Simulation summary

When MoCu5 [P-62m] (on the lattice of MoPd5) is calculated with DFT-PBEsol, the bulk modulus is 60 GPa.
In experiments on KCoF3 (Pm-3m), the bulk modulus is 78.7 GPa (adiabatic). We ran r²SCAN+U on perovskite KCoF3 [#221] and found that its bulk modulus is 82 GPa.
When B4C (R-3m) is measured, the bulk modulus is 253.7 GPa (298 K). We ran PBEsol, Reuss's bound at 300 K, on the crystal relaxed again in that on rhombohedral B4C [#166] and found that its bulk modulus is 225 GPa.
We ran r²SCAN+rVV10 on GeBr2 [#14] and found that its bulk modulus is 14 GPa.
We ran r²SCAN+U on Ba4Co3NbO12 [#1] and found that its bulk modulus is 132 GPa.
We ran DFT-r2SCAN on GeSi15 [P1] and found that its bulk modulus is 95 GPa.
When Ge3Se5 [#59] is calculated with DFT-r2SCAN, the bulk modulus is 28 GPa.
When Tl3GeTe3 [#2] is calculated with r²SCAN+rVV10, the bulk modulus is 20 GPa.
We ran DFT-r2SCAN on PdAu2Sn2Sb2 [#12] and found that its bulk modulus is 85 GPa.
We ran MACE-MPA-0 (machine-learned potential) on Ti4MnAu3 [#123] and found that its bulk modulus is 127 GPa.
When Na10SrSn12 [#217] is calculated with DFT-r2SCAN, the bulk modulus is 23 GPa.
We ran DFT-r2SCAN on Rb2SnO3 [#63] and found that its bulk modulus is 51 GPa.